{"formula": "Hf2Au", "sg": "I4/mmm", "xc": "DFT (r2SCAN)", "plasma energy (a) [eV]": 4.1, "plasma energy (c) [eV]": 3.2}
{"formula": "Sr2Ca2MgCdP4", "sg": "Cm", "xc": "DFT (PBEsol)", "volume [Å³/atom]": 24.2}
{"formula": "ordered HgSe0.8S0.2", "sg": "R3m", "xc": "r2SCAN+rVV10", "bulk modulus [GPa]": 55}
{"formula": "Zr6MnRu5", "sg": "Immm", "xc": "DFT (r2SCAN)", "mean interband ε2 from 800 to 2500 nm": 20}
{"formula": "Sc4AsS3", "sg": "I4/mmm", "xc": "DFT (r2SCAN)", "nearest neighbours (Sc–S) [Å]": 2.63, "nearest neighbours (Sc–As) [Å]": 2.64}
{"formula": "BaTi5O11", "sg": "P21/c", "xc": "DFT (r2SCAN)", "formation energy [eV/atom]": -3.37}
{"formula": "ordered Hf0.5Zr0.5O2", "sg": "P-1", "case": "Va(O) defect, site 2i at 0.43 0.17 0.34, in the growth that favours it most", "xc": "r2SCAN with HSE06 band edges", "remark": "further charges may be stable", "formation energy with Fermi level in mid gap [eV]": -0.92}
{"formula": "Rb2GdCl5", "sg": "Pnma", "case": "Mössbauer signal from 155Gd nuclei", "xc": "r2SCAN+rVV10", "isomer shift against a source in SmPd3 (Gd) [mm/s]": 0.58, "quadrupole coupling (Gd) [mm/s]": -3.84, "field gradient Vzz (Gd) [×10²¹ V/m²]": -8.73, "field gradient's asymmetry (Gd)": 0.03}
{"formula": "Ac2S2Te(11-20) surface", "sg": "P-3m1", "case": "7.3 Å film", "xc": "hybrid DFT (HSE06)", "calculated smallest direct gap [eV]": 2.340}
{"formula": "β-uranium disilicide", "sg": "P6/mmm", "xc": "DFT (r2SCAN)", "states at the Fermi level [per eV per atom]": 0.69}
{"formula": "CuAsS", "sg": "P-3m1", "case": "on the lattice of CuAsSe", "xc": "DFT (PBEsol)", "lowest optical phonon at the zone centre (negative if imaginary) [cm⁻¹]": 56.28}
{"formula": "indium sulfide (In2S3)", "sg": "R-3c", "case": "Nb(In) defect, 1 in 12", "xc": "WC", "remark": "doubtful: the moment doesn't fit the electron count, so bands are partly filled on this k-mesh", "calculated widest gap near the Fermi level [eV]": 0.622, "calculated gap between filled and empty levels [eV]": 0.000, "expt.": "undoped In2S3 (I41/amd): band gap = 2.12 eV (powder, optical characterisation)"}
{"formula": "C12H14MnN4O14", "sg": "P-1", "xc": "hybrid DFT (HSE06)", "sizes of the largest moments within atomic spheres (Mn) [μB]": 4.18}
{"formula": "Pb(AsF6)2", "sg": "P-4m2", "xc": "hybrid DFT (HSE06)", "calculated least direct gap [eV]": 7.84, "calculated band gap with spin-orbit coupling [eV]": 6.74, "calculated least direct gap with spin-orbit coupling [eV]": 6.76}
{"formula": "BaSrPt2O6", "sg": "P31m", "xc": "DFT (r2SCAN)", "density [g/cm³]": 7.97, "energy above competing phases [meV/atom]": 20, "cohesive energy [eV/atom]": 4.93}
{"formula": "Ga3AsSe3", "sg": "Cm", "case": "at 600 K", "xc": "r2SCAN+rVV10", "cubic forces at classical thermal displacements percent of harmonic": 24, "four phonon percent of heat carrying phonons scattering": 25, "tunnelling percent of conductivity": 3}
{"formula": "DyFe2SiC(001) surface", "sg": "Cmcm", "case": "terminated by Fe over C", "xc": "DFT (r2SCAN)", "work function [eV]": 4.48}
{"formula": "Ga2TeSe2", "sg": "P1", "case": "+1.2% biaxial strain in the (001) plane", "xc": "mBEEF", "calculated smallest direct gap [eV]": 1.618}
{"formula": "CsLuW2O8", "sg": "P2/c", "case": "at 600 K", "xc": "DFT (r2SCAN)", "median free path (heat carriers) [nm]": 3.2, "median speed (heat carriers) [km/s]": 1.9, "median lifetime (heat carriers) [ps]": 2.3}
{"formula": "CuSnF6", "sg": "P-1", "xc": "DFT (r2SCAN)", "formation energy [eV/atom]": -2.38}
{"formula": "VIr4Si5", "sg": "P3m1", "xc": "MACE-MPA-0 (machine-learned potential)", "lowest optical phonon at the zone centre (negative if imaginary) [cm⁻¹]": 48.15}
{"formula": "MgCd3Te3S", "sg": "Cm", "xc": "DFT (PBEsol)", "remark": "doubtful", "mean electronic relative permittivity": 7.430, "long-wavelength refractive index (mean over directions)": 2.726}
{"formula": "Nb5VSn2", "sg": "P-4m2", "xc": "DFT (r2SCAN)", "net magnetic moment [μB/atom]": 0.00}
{"formula": "orthorhombic TaNi3", "xc": "DFT (r2SCAN)", "bulk modulus [GPa]": 244}